- MgAl₄As₄Te (space group Pca2₁), pH: 7: a Pourbaix diagram (r2SCAN+rVV10, with tabulated energies of ions and oxides) ΔG_pbx (pH 7, 1.23 V) 5.77 eV per atom, fraction of non-O, non-H atoms dissolved or released as gas at pH 7 and 1.23 V 10 %, Pilling–Bedworth ratio for the O-containing solids formed at pH 7 and 1.23 V 2.3